compound  symmetry  system  method  harmonic heat capacity at 298 K by r2SCAN [J/(mol K)]  measured
LaAuO3  Pbcm  element: Au  r²SCAN, harmonic, at constant volume  100.5  -
Lu6Os6Ga16Si  Fm-3m  -  r²SCAN, harmonic, at constant volume  687  -
olivine Mg2SiO4  -  -  r²SCAN, harmonic, at constant volume  116.9  heat capacity 118.5 J/(mol K) (298 K)
Cs3ErTe3  #12  -  r²SCAN, harmonic, at constant volume  172.2  -
thiospinel CuTi2S4  Fd-3m  element: Cu  r²SCAN, harmonic, at constant volume  156.1  -
Nd4Zn3Ga  R-3m  -  r²SCAN, harmonic, at constant volume  196.0  -
Ti2CN  #166  -  r²SCAN, harmonic, at constant volume  70.4  -
Pt2AuPb4  #166  -  r²SCAN, harmonic, at constant volume  172.2  -
Ba9Sc2Si6O24  #148  -  r²SCAN, harmonic, at constant volume  763  -
HfZr5N6  C2/m  -  r²SCAN, harmonic, at constant volume  238  -
Y3Zr2N4  C2/m  -  r²SCAN, harmonic, at constant volume  187.2  -
Lu15Co16Ni17  #216  -  r²SCAN, harmonic, at constant volume  1138  -
ZrTc2  #227  -  r²SCAN, harmonic, at constant volume  71.4  -
Zr6CO2  #162  -  r²SCAN, harmonic, at constant volume  195.3  -
Sr3(BO3)2  #167  -  r²SCAN, harmonic, at constant volume  191  -
ZnTi4Se8I  R3m  -  r²SCAN+rVV10, harmonic, at constant volume  332  -
Cs3YF6  #206  -  r²SCAN+rVV10, harmonic, at constant volume  231  -
AgAsO3  #148  -  r²SCAN, harmonic, at constant volume  92.5  -
TbNiZn11  #12  -  r²SCAN, harmonic, at constant volume  311  -
orthorhombic BeSiN2  #33  -  r²SCAN, harmonic, at constant volume  50.0  -
Ag6Pb3ZnFe2S12  #82  -  r²SCAN, harmonic, at constant volume  562  -
V3Co2PN  #123  -  r²SCAN, harmonic, at constant volume  149.8  -
Ni3Sn4  #12  -  r²SCAN, harmonic, at constant volume  167.3  heat capacity 177 J/(mol K) (polycrystal, 295 K, differential scanning calorimetry)
PdSn2  #225  -  r²SCAN, harmonic, at constant volume  72.9  -
SnGeS3  #11  -  r²SCAN+rVV10, harmonic, at constant volume  113.0  -
SrGa2S4  #66  -  r²SCAN+rVV10, harmonic, at constant volume  157.5  -
La3ThSi8  #191  -  r²SCAN, harmonic, at constant volume  274  -
Li7Sr3Mg3O3F13  P4/nmm  -  r²SCAN, harmonic, at constant volume  597  -
LiPd  P-6m2  -  r²SCAN, harmonic, at constant volume  44.0  -
SmNi2Si2  #139  -  r²SCAN, harmonic, at constant volume  112.0  -
Ca2HgZnS4  #121  element: Zn  r²SCAN, harmonic, at constant volume  184.0  -
MgB  R-3m  -  r²SCAN+rVV10, harmonic, at constant volume  35.2  -